Computed values

GaKO2 (Pna21)
functional: GGA-PBEsol
remark: doubtful
hole effective mass (harmonic mean over directions): 4.626 m₀

PbCdAg2S2Se2 (Fmm2), applied [100]–[010] shear of +2.4%
functional: GGA-PBEsol
lowest optical phonon frequency at Γ (imaginary shown as negative): 30.87 cm^-1

GaAs3O6 (Cmc21)
functional: r2SCANh
low-frequency dielectric constant: 10.2

InSrN (P4/nmm)
functional: HSE12s
elastic stiffness coefficient c33: 162.6 GPa
elastic stiffness coefficient c44: 46.03 GPa
Poisson's ratio (Voigt–Reuss–Hill average): 0.254
aggregate compressional wave velocity VP: 4.515 km s⁻¹
shear sound speed (polycrystalline): 2.592 km s⁻¹
Debye temperature from elastic constants: 312.3 K

HgCaRb2Br6 (P21/c)
functional: r2SCAN+rVV10
Hg–Br nearest-neighbor distance: 2.79 Å
Ca–Br nearest-neighbor distance: 2.86 Å
Rb–Br nearest-neighbor distance: 3.41 Å

Pt3Zr2Hf3 (P63/mcm)
functional: r2SCAN meta-GGA
Hf 5d orbital occupancy per atom: 2.9
centroid of the occupied Hf 5d PDOS (EF = 0): -2.35 eV
Zr 4d orbital occupancy per atom: 3.2
centroid of the occupied Zr 4d PDOS (EF = 0): -2.23 eV
Pt 5d orbital occupancy per atom: 8.8
centroid of the occupied Pt 5d PDOS (EF = 0): -4.18 eV

tetradymite-type Sb2SeTe2
functional: r2SCAN+rVV10
atomic volume: 31.0 Å^3/atom
lab value: volume 30.32 Å³/atom (302 K, diffraction)

rock salt EuTe (Fm-3m)
functional: B3LYP
bulk modulus: 32 GPa
lab value: bulk modulus 40 GPa (298 K)

monoclinic Dy2O3 (C2/m)
functional: r2SCAN meta-GGA
directionally averaged linear thermal expansion coefficient αL at 1000 K: 9.4 ppm/°C
directionally averaged linear thermal expansion coefficient αL at 1300 K: 9.4 ppm/°C

Zr6Si2O15 (Cm), (101) face
functional: r2SCAN meta-GGA
remark: may be polar
surface formation energy: 1.37 J/m^2

Sn4GeO5 (P4/n)
functional: r2SCAN meta-GGA
atomic volume: 17.2 Å^3/atom

Cr2Ta2O11 (R-3m)
functional: r2SCAN+rVV10
Pugh ratio (K/G): 1.24
longitudinal sound velocity: 4.45 km s⁻¹
transverse elastic wave velocity vt: 2.77 km s⁻¹
mean acoustic wave velocity: 3.06 km s⁻¹
characteristic Debye temperature Θ: 378 K
minimum phonon thermal conductivity: 0.96 W/mK